Computed values

Sc₂GaC₂ in I4/mmm, #139
functional: r²SCAN+rVV10
density of states N(E) averaged over approximately E_F ± 0.2 eV: 0.377 states/eV per atom

Sc₃TlN in Pm3̄m, #221
functional: DFT-PBE
density: 6.56 g/cm³
cohesive energy: 4.99 eV/atom
D(E_F): 0.48 per eV per atom

claudetite (As₂O₃) in P2₁/c, #14
functional: r²SCAN, of the electrons alone, at long wavelengths
optical birefringence: 0.122
index of refraction: 1.938
experiment: size of the birefringence 0.14 (claudetite, greatest minus least index), refractive index 1.92 (claudetite)

cubic CaF₂, +1% biaxial strain in the (111) plane
functional: DFT (LDA)
effective mass of electrons: 0.55 m0

Na₇Pt₃ in P6₃mc, #186
functional: a learned potential, quasi-harmonic to first order, on a structure that the potential relaxed and DFT didn't
orientationally averaged coefficient of linear thermal expansion α at 300 K from a machine-learned interatomic potential: 25.9 10⁻⁶/K
Grüneisen γ (300 K, ML potential): 0.93
(∂P/∂T)_V at 300 K from a machine-learned interatomic potential: 1.54 MPa/K
lattice thermal expansion coefficient (1/a)(da/dT) at 300 K with an ML potential: 29.7 10⁻⁶/K
α_b (300 K, MLIP): 29.7 10⁻⁶/K
thermal expansion coefficient along the c axis at 300 K from a machine-learned potential: 18.4 10⁻⁶/K

VTaC₂ in P6̄m2, #187
functional: MACE-MPA-0 (machine-learned potential)
wavenumber of the lowest-lying optical phonon at the Brillouin zone centre (negative if imaginary): 160.3 cm-1

Sb₂Te₃ in Pnma, #62
functional: r²SCAN+D3(BJ)
remark: doubtful
computed VBM–CBM gap: 0.45 eV
experiment: Sb2Te3 (phase not stated): band gap 0.3 eV (approximate value, p-type)

Sn₂GeSe₆ in P3̄1m, #162, freestanding sheet, 2 layers
functional: r²SCAN+rVV10
cleaving energy: 0.28 J/m2

beta-SiC, +2% uniaxial strain along [110], other dimensions held
functional: PBE+D3
remark: doubtful
harmonic mean of the directional hole effective masses: 0.492 m0
energy relative to the unstrained structure: 6.183 meV per atom
σ (uniaxial, tension positive): 9.400 GPa
experiment: unstrained SiC (3C, F-43m): hole mass 0.45 m_e

CuGaS₂ in Cm, #8
functional: the learned potential PET-MAD, at its own relaxed structure and not DFT's
equilibrium volume V_0 from a machine-learned potential: 18.68 Å3/atom
formation energy predicted by a machine-learning potential: -0.684 eV/atom
machine-learning force field (MLFF) energy above rival phases: 27 meV per atom
experiment: CuGaS2 (I-42d): volume 18.75 Å³/atom (diffraction)

WCo₂Ir₄Ga in P4/mmm, #123, no spin
functional: DFT-r2SCAN
ΔH_f: -0.19 eV/atom

CsNaMnI₄ in I222, #23
functional: r²SCAN+U+rVV10
ΔH_f: -1.26 eV/atom

RbCrSCl in P4/nmm
functional: r²SCAN+rVV10
effective mass of electrons: 1.17 m0

Na₂CaCl₄ in Pbam, #55
functional: r²SCAN+rVV10
net spin moment: 0.00 μ_B/atom

NaNCO in R3m, +2.4% biaxial strain in the (0001) plane
functional: MACE-MPA-0 (machine-learned potential)
volume: 15.6 Å3/atom
experiment: unstrained NaNCO (R3m): volume 13.93 Å³/atom (diffraction)

Na₃MoCl₆ in P3̄1c, #163
functional: r²SCAN+rVV10
density: 2.59 g/cm³
E_compound − E_competing phases: 6 meV per atom
cohesive energy: 3.52 eV/atom
D(E_F): 0.00 per eV per atom

KSnSb in R3m
functional: r²SCAN+rVV10
net spin moment: 0.00 μ_B/atom

Ti₂CuSb₃ in P4̄m2, #115
functional: DFT-r2SCAN
remark: the magnetic order is undecided
net spin moment: 0.08 μ_B/atom

LuPdGe in P63mc
functional: DFT-PBEsol
bulk modulus K: 117 GPa

LiTiVO₅ in Aem2, #39
functional: DFT-r2SCAN
ΔH_f: -2.78 eV/atom

CoMnF₈ in P1̄, #2
functional: DFT-r2SCAN
density: 3.70 g/cm³
cohesive energy: 3.67 eV/atom

Li2IrH2 in I4/mmm
functional: DFT-r2SCAN
ΔH_f: -0.35 eV/atom

Ba₂CaPbTi₄O₁₂ in I4mm, #107
functional: SevenNet-0 (machine-learned potential)
ΔH_f: -2.93 eV/atom

RbBrF2 in I4/mcm
functional: DFT-HSE06
computed VBM–CBM gap: 4.30 eV

Ir5B4 in P63/mmc
functional: DFT-PBEsol
density of states N(E) averaged over approximately E_F ± 0.4 eV: 0.395 states/eV per atom

gamma-Ge3N4 in Fd-3m
functional: DFT-PBE
ε(0): 16.4
experiment: Ge3N4 (phase not stated): static permittivity 6.5 (film)

SrIr₃Cu₂ in P6/mmm, #191
functional: DFT-r2SCAN
ΔH_f: -0.13 eV/atom

Rb₂CoI₄ in P2₁/m, #11
functional: r²SCAN+rVV10
density: 4.20 g/cm³
E_compound − E_competing phases: -36 meV per atom
cohesive energy: 2.90 eV/atom
experiment: density 4.02 g/cm³ (Sr2GeS4 type, single crystal, measured density)

Ba₂ScNbO₆ in P4/mmm, #123
functional: DFT-PBEsol
isotropic shear modulus μ (Hill approximation): 97.08 GPa
VRH-averaged elastic modulus E: 241.1 GPa
C11: 316.6 GPa
C12: 88.64 GPa
C13: 81.48 GPa

Na₃Tl₄Bi₃ in Cmmm, #65
functional: DFT-r2SCAN
density: 8.49 g/cm³
E_compound − E_competing phases: 18 meV per atom
cohesive energy: 2.06 eV/atom
D(E_F): 0.32 per eV per atom

KTl4 in I4/mmm
functional: DFT-r2SCAN
ΔH_f: -0.09 eV/atom

CePd3Si2 in Imma
functional: DFT-r2SCAN
maximum local magnetic moment: 1.13 μ_B
magnitude of the spin polarization at the Fermi level: 12 %